Simulation summary

Ba<sub>3</sub>Ag<sub>2</sub>In<sub>9</sub> (Immm) / r²SCAN / calculated band-gap energy 0.00 eV
Zr<sub>3</sub>TiO<sub>8</sub> (P-43m), at 5 GPa / r²SCAN+rVV10 / harmonic mean of the directional hole effective masses 2.297 m₀
ZnAu<sub>2</sub>(CN)<sub>8</sub>·8H<sub>2</sub>O (P-1), p-type carriers / r²SCAN + spin-orbit coupling (remark: The holes are so heavy that they may hop rather than move in bands, which the calculation assumes) / Seebeck coefficient α for a doping density of 1e+18/cm³ at 600 K 715 μV K⁻¹ / Seebeck coefficient α for a doping density of 1e+19/cm³ at 600 K 516 μV K⁻¹ / Seebeck coefficient α for a doping density of 1e+20/cm³ at 600 K 316 μV K⁻¹ / Seebeck coefficient α for a doping density of 1e+21/cm³ at 600 K 95 μV K⁻¹
Y<sub>2</sub>TiPt<sub>3</sub>Si<sub>4</sub> (P-4m2) / r²SCAN / V<sub>zz</sub> at the Y nucleus 2.86 ×10²¹ V/m² / EFG asymmetry parameter η at the Y site 0.67 / V<sub>zz</sub> at the Ti nucleus -0.41 ×10²¹ V/m² / EFG asymmetry parameter η at the Ti site 0.00 / magnitude of e²qQ/h at the Ti site 2.47 MHz / highest Ti NQR frequency 0.529 MHz
MgCdS<sub>2</sub> (R3m), at 1.5 GPa / WC / calculated minimum direct band gap 1.819 eV
Ti<sub>2</sub>CoGa<sub>3</sub> (P6<sub>3</sub>/mmc) / r²SCAN / magnetization 0.37 T / degree of spin polarisation at the Fermi energy 9 %
neptunium trihydride (NpH<sub>3</sub>) (P-3m1), under biaxial strain of +2.4% in the (0001) plane / PBEsol / magnetic moment 0.00 Bohr magnetons per atom
chalcopyrite MgSnAs<sub>2</sub>, As<sub>Sn</sub> center, under the most favorable growth conditions for the defect / r²SCAN+rVV10 with HSE06 band edges / defect formation energy at mid-gap 1.09 eV
AgHg<sub>2</sub>BSe<sub>4</sub> (I-4), Mg<sub>Ag</sub> center, 1/4 substitution / r²SCAN / calculated energy gap between occupied and unoccupied states 0.000 eV
K<sub>3</sub>CmF<sub>8</sub> (I4/mmm) / r²SCAN / E_above_hull 8 meV per atom / E<sub>coh</sub> per atom 4.15 eV/atom / mass per unit volume 4.21 g/cm^3 / total magnetization 5 μB per formula unit / ΔE<sub>f</sub> with SOC -3.073 eV/atom
a-Al–O (40 at.% Al and 60 at.% O), Eu<sub>Al</sub> center, site-averaged / HSE06 (remark: this method missed its lab check; a learned potential made the glass) / vertical defect level above E<sub>v</sub>, charge state 0 to -1 5.11 eV / energy separation from the vertical 0 → -1 level up to the conduction band edge 0.35 eV / vertical defect level above E<sub>v</sub>, charge state -1 to 0 2.45 eV / energy separation from the vertical -1 → 0 level up to the conduction band edge 3.01 eV
NaLiGeTeO<sub>6</sub> (R3), under biaxial strain of +2% in the (0001) plane / HSE06 / out-of-plane strain ε<sub>⊥</sub> for the (0001) orientation -0.913 %
HfMoGe (Pnma), under biaxial strain of +1% in the (010) plane / SevenNet-0 (machine-learned potential) / lowest zone-center optical phonon frequency (negative if imaginary) 57.13 cm⁻¹
largely disordered AlNi/HfO<sub>2</sub>, with 4.5 interfacial O atoms per nm² / r²SCAN with HSE06 band edges (remark: a learned potential made the glass; doubtful) / hole injection barrier 3.997 eV
C7H7LiO4 (P21/c), H vacancy, site 4e at 0.29 0.58 0.42 / r²SCAN+rVV10 with HSE06 band edges / acceptor ionization energy (0/-) 1.74 eV / (0/-) thermodynamic transition level below the conduction band edge 2.53 eV
InIrSe<sub>3</sub> (C2/m), at a temperature of 600 K / r²SCAN / percentage ratio of third-order to harmonic forces under classical thermal sampling 22 / four-phonon scattering as a percentage of all scattering of heat-carrying phonons 12 / percentage of κ<sub>lat</sub> carried by phonon coherences 4
Y<sub>6</sub>AlGaN<sub>2</sub> (Fm-3m) / vdW-DF3-opt2 / formation enthalpy -1.09 eV/atom
Ti4NbIr (C2/m) / r²SCAN / plasma frequency 3.11 eV / RMS Fermi velocity 2.37 ×10⁵ m/s / resistivity–mean free path product (ρλ) 13.2 ×10⁻¹⁶ Ω m² / smallest intraband plasma frequency 2.72 eV / ħω_p (max) 3.60 eV / ρλ product along the best axis 10.2 ×10⁻¹⁶ Ω m²
Co<sub>6</sub>OF<sub>11</sub> (Amm2) / r²SCAN+U / CBM effective mass 20.00 m₀
Pb<sub>2</sub>HfSnO<sub>6</sub> (R3) / HSE06 / calculated band-gap energy 4.15 eV
CoCrS2Br2, sheet / HSE06 / EA 5.24 eV
Ca<sub>2</sub>O(SO<sub>4</sub>) (C2/m) / r²SCAN / formation enthalpy -2.50 eV/atom
VSe<sub>5</sub> (Cmcm), at a temperature of 300 K / r²SCAN+rVV10 (remark: metallic, and in good metals electrons carry most of the heat; the lattice part leaves out scattering by electrons, so may be too high) / single-grain lattice thermal conductivity κ<sub>l</sub> (a axis, 100 nm grain) 6.8 W m⁻¹ K⁻¹ / lattice contribution to the thermal conductivity along b within one grain of size 100 nm 0.56 W m⁻¹ K⁻¹ / intragranular κ<sub>lat</sub> along the c axis (grain size 100 nm) 2.9 W m⁻¹ K⁻¹
ScFe<sub>6</sub>Sn<sub>6</sub> (P6/mmm) / r²SCAN (remark: without LO-TO splitting) / ω<sub>max</sub>(Γ) 256 cm⁻¹
barium yttrium oxide (BaY<sub>2</sub>O<sub>4</sub>) (Pnma), Ba<sub>Y</sub> center, 4c position, (x, y, z) = (0.07, 0.25, 0.39) / r²SCAN with HSE06 band edges / emission bandwidth at room temperature for electron capture by a center of charge 0 0.55 eV
Ni<sub>5</sub>PdZn<sub>6</sub> (Cmmm) / r²SCAN / 400–700 nm absorption cross section per volume of a sphere in water in the small-particle limit 24 μm²/μm³ / 700–1350 nm absorption cross section per volume of a sphere in water in the small-particle limit 5.3 μm²/μm³
cadmium(II) telluride (CdTe) (P6<sub>4</sub>22) / r²SCAN+rVV10 / atomic volume 30.8 Å³/atom; vs experiment: CdTe (F-43m): volume 34.01 Å³/atom (diffraction)
C<sub>9</sub>H<sub>7</sub>N<sub>3</sub>OSe (P-1) / LDA (remark: doubtful) / CBM effective mass 6.04 m₀
Na<sub>14</sub>Mn<sub>2</sub>O<sub>9</sub> (P-3) / r²SCAN+U shifted to the HSE06 gap / RI (long-wavelength limit) 1.70 / electronic dielectric constant 2.89 / index of refraction at 589 nm 1.84 / long-wavelength refractive-index anisotropy 0.003 / birefringence Δn at 589 nm 0.004 / photon energy at which the direct absorption coefficient reaches 1 μm⁻¹ 2.00 eV
amorphous Ta57Al43 oxide / r²SCAN+rVV10 (remark: a learned potential made the glass; this method failed its lab check; its conductivities tend to be low) / Allen–Feldman thermal conductivity κ<sub>AF</sub> at T = 100 K 0.352 W m⁻¹ K⁻¹ / Allen–Feldman thermal conductivity κ<sub>AF</sub> at T = 150 K 0.497 W m⁻¹ K⁻¹ / Allen–Feldman thermal conductivity κ<sub>AF</sub> at T = 200 K 0.606 W m⁻¹ K⁻¹ / Allen–Feldman thermal conductivity κ<sub>AF</sub> at T = 250 K 0.688 W m⁻¹ K⁻¹ / Allen–Feldman thermal conductivity κ<sub>AF</sub> at T = 400 K 0.830 W m⁻¹ K⁻¹ / Allen–Feldman thermal conductivity κ<sub>AF</sub> at T = 500 K 0.878 W m⁻¹ K⁻¹
LiCaBi (Pnma), at a temperature of 300 K / r²SCAN+rVV10 / percentage ratio of third-order to harmonic forces under classical thermal sampling 20 / four-phonon scattering as a percentage of all scattering of heat-carrying phonons 10 / percentage of κ<sub>lat</sub> carried by phonon coherences 2
ScCo<sub>2</sub>Sb (Fm-3m) / r²SCAN / formation enthalpy -0.42 eV/atom